DFT (r2SCAN) predicts that WPd2Au [R-3m] has an energy above hull of 88 meV/atom, a cohesive energy of 4.90 eV/atom, a states at Fermi level of 0.90 per eV per atom, an unenhanced Sommerfeld coefficient of 8.48 mJ/(mol K²), a density of 15.67 g/cm³ and a formation energy with spin-orbit coupling of 0.002 eV/atom.

PBEsol+DMFT predicts that PdNiTe4 [P2/m] (+4.5% shear deformation between [001] and [010]) has an electronic heat capacity coefficient γ of 7.062 mJ/(mol K²).

DFT (r2SCAN) gives Sr2LaNp3N8 [Cm] an energy above hull of 62 meV/atom, a cohesive energy of 5.54 eV/atom, a states at Fermi level of 0.07 per eV per atom, an unenhanced Sommerfeld coefficient of 2.4 mJ/(mol K²), a density of 7.69 g/cm³ and a formation energy with spin-orbit coupling of -1.377 eV/atom.

Measurements on ZnO (Fm-3m) find a linear thermal expansion coefficient of 15.9 10⁻⁶/K (nanostructure, 298 K, X-ray powder diffraction). Measurements on ZnO (wurtzite, P63mc) find a heat capacity of 41 J/(mol K). Measurements on ZnO (zincite, P63mc) find a Grüneisen parameter of 0.814 (298 K) and a standard entropy of 43.9 J/(mol K) (298 K). DFT-LDA gives rock salt ZnO a mean linear thermal expansion coefficient at 300 K of 12.51 10⁻⁶/K, a mean Grüneisen parameter at 300 K of 2.082, a heat capacity at constant pressure at 300 K of 43.58 J/(mol K) and an entropy at 298.15 K of 46.42 J/(mol K).

PBEsol+DMFT gives a (101) film of BaCo2Si2 (about 11 Å thick (on the ordered crystal's own axes), with Pb for the outermost Si) an electronic heat capacity coefficient γ of 10.000 mJ/(mol K²).

DFT (r2SCAN) predicts that LaMn5P3 [Cmcm] has an energy above hull of 41 meV/atom, a cohesive energy of 4.09 eV/atom, a states at Fermi level of 0.41 per eV per atom, an unenhanced Sommerfeld coefficient of 8.73 mJ/(mol K²) and a density of 6.01 g/cm³.

PBEsol+DMFT predicts that Sr2NiO4 [I4/mmm] has an electronic heat capacity coefficient γ of 2.478 mJ/(mol K²).

DFT (r2SCAN) gives AgCu2SbS4 [I-42m] an energy above hull of 18 meV/atom, a cohesive energy of 3.39 eV/atom, a states at Fermi level of 0.003 per eV per atom, an unenhanced Sommerfeld coefficient of 0.056 mJ/(mol K²), a density of 4.83 g/cm³ and a formation energy with spin-orbit coupling of -0.261 eV/atom.

DFT (r2SCAN) predicts that La3ZnGe2 [Pnma] has an energy above hull of 54 meV/atom, a cohesive energy of 4.29 eV/atom, a states at Fermi level of 0.48 per eV per atom, an unenhanced Sommerfeld coefficient of 6.78 mJ/(mol K²) and a density of 6.36 g/cm³.

DFT (r2SCAN) predicts that Ca4PtZn3 [Pmm2] has an energy above hull of 25 meV/atom, a cohesive energy of 2.78 eV/atom, a states at Fermi level of 0.66 per eV per atom, an unenhanced Sommerfeld coefficient of 12.48 mJ/(mol K²), a density of 4.54 g/cm³ and a formation energy with spin-orbit coupling of -0.465 eV/atom.

r²SCAN+rVV10, harmonic predicts that Rb2TeS4 [C2/m] has a ratio of the lowest phonon gap's upper edge to its lower (1 if there is no gap) by r2SCAN of 1.96, a zero-point energy by r2SCAN of 28.8 meV per atom and a vibrational entropy at 298 K by r2SCAN of 275.1 J/(mol K).

PBEsol+DMFT predicts that VFeNi2 [P4/mmm] has an electronic heat capacity coefficient γ of 20.036 mJ/(mol K²).

DFT (r2SCAN) gives Cr5Mn [Cmmm] an energy above hull of 28 meV/atom, a cohesive energy of 3.42 eV/atom, a states at Fermi level of 0.45 per eV per atom, an unenhanced Sommerfeld coefficient of 6.42 mJ/(mol K²) and a density of 6.56 g/cm³.

PBEsol+DMFT predicts that PdAu3Cu4Sn4 [I4mm] has an electronic heat capacity coefficient γ of 8.88 mJ/(mol K²).

DFT (r2SCAN) gives Sr2Ni3Ge5 [Ibam] an energy above hull of 17 meV/atom, a cohesive energy of 4.17 eV/atom, a states at Fermi level of 0.36 per eV per atom, an unenhanced Sommerfeld coefficient of 8.4 mJ/(mol K²) and a density of 6.65 g/cm³.

DFT (r2SCAN) predicts that Hf5Sn4 [P63/mcm] has an energy above hull of 0.0 meV/atom, a cohesive energy of 5.42 eV/atom, a states at Fermi level of 0.41 per eV per atom, an unenhanced Sommerfeld coefficient of 8.82 mJ/(mol K²), a density of 11.69 g/cm³ and a formation energy with spin-orbit coupling of -0.439 eV/atom.

PBEsol+DMFT gives the (001) surface plane of CaRhP [P213] (6.1 Å thick film) an electronic heat capacity coefficient γ of 4.629 mJ/(mol K²).

DFT (r2SCAN) gives Zr2TiNi4Sb4 [Pm] an energy above hull of 134 meV/atom, a cohesive energy of 4.64 eV/atom, a states at Fermi level of 0.40 per eV per atom, an unenhanced Sommerfeld coefficient of 10.2 mJ/(mol K²), a density of 7.87 g/cm³ and a formation energy with spin-orbit coupling of -0.561 eV/atom.

DFT (r2SCAN) predicts that Rh5Sn3 [Cmmm] has an energy above hull of 1 meV/atom, a cohesive energy of 5.02 eV/atom, a states at Fermi level of 0.56 per eV per atom, an unenhanced Sommerfeld coefficient of 10.64 mJ/(mol K²), a density of 11.32 g/cm³ and a formation energy with spin-orbit coupling of -0.396 eV/atom.

PBEsol+DMFT predicts that Co3CSn [R-3m] has an electronic heat capacity coefficient γ of 34.395 mJ/(mol K²).

PBEsol+DMFT gives Ir3Co [I4/mmm] an electronic heat capacity coefficient γ of 17.260 mJ/(mol K²).

DFT (r2SCAN) predicts that Ni9Si2Sb [P4/mmm] has an energy above hull of 27 meV/atom, a cohesive energy of 4.79 eV/atom, a states at Fermi level of 0.33 per eV per atom, an unenhanced Sommerfeld coefficient of 9.4 mJ/(mol K²), a density of 8.79 g/cm³ and a formation energy with spin-orbit coupling of -0.306 eV/atom.

DFT (r2SCAN) predicts that Ti2Ni4Zn3 [C2/m] has an energy above hull of 24 meV/atom, a cohesive energy of 3.95 eV/atom, a states at Fermi level of 0.42 per eV per atom, an unenhanced Sommerfeld coefficient of 8.91 mJ/(mol K²) and a density of 7.84 g/cm³.

DFT (r2SCAN) predicts that La5Co2In [Immm] has an energy above hull of 136 meV/atom, a cohesive energy of 4.04 eV/atom, a states at Fermi level of 1.02 per eV per atom, an unenhanced Sommerfeld coefficient of 19.20 mJ/(mol K²) and a density of 6.80 g/cm³.

r²SCAN, quasi-harmonic to first order, at constant pressure, with the electrons' part, if any predicts that B2AsP [P-4m2] has a heat capacity at constant pressure at 300 K by r2SCAN of 64.0 J/(mol K).

DFT (r2SCAN) gives Nb2V3Ni [P63/mmc] an energy above hull of 23 meV/atom, a cohesive energy of 5.38 eV/atom, a states at Fermi level of 1.09 per eV per atom, an unenhanced Sommerfeld coefficient of 15.42 mJ/(mol K²) and a density of 7.60 g/cm³.

PBEsol+DMFT predicts that Zr6Cr3Ir2Pt [Cmmm] has an electronic heat capacity coefficient γ of 41.42 mJ/(mol K²).

DFT (r2SCAN) gives Sr2Ag5Ga3 [P-4m2] an energy above hull of 35 meV/atom, a cohesive energy of 2.94 eV/atom, a states at Fermi level of 0.27 per eV per atom, an unenhanced Sommerfeld coefficient of 6.4 mJ/(mol K²) and a density of 6.93 g/cm³.

PBEsol+DMFT predicts that FeCo3 [P-3m1] has an electronic heat capacity coefficient γ of 42.08 mJ/(mol K²).

PBEsol+DMFT predicts that VP4 [C2/c] (biaxially strained by +1.5% in the (100) plane, cell otherwise fixed) has an electronic heat capacity coefficient γ of 10.395 mJ/(mol K²).

DFT (r2SCAN) gives CrPd4Au2 [P1] an energy above hull of 29 meV/atom, a cohesive energy of 3.94 eV/atom, a states at Fermi level of 0.90 per eV per atom, an unenhanced Sommerfeld coefficient of 14.77 mJ/(mol K²), a density of 13.25 g/cm³ and a formation energy with spin-orbit coupling of -0.126 eV/atom.

r²SCAN+rVV10 gives ordered YTe0.75Se0.25 [Cmmm] an energy above hull of 45 meV/atom, a cohesive energy of 5.12 eV/atom, a states at Fermi level of 0.41 per eV per atom, an unenhanced Sommerfeld coefficient of 1.96 mJ/(mol K²), a density of 6.12 g/cm³ and a formation energy with spin-orbit coupling of -1.661 eV/atom.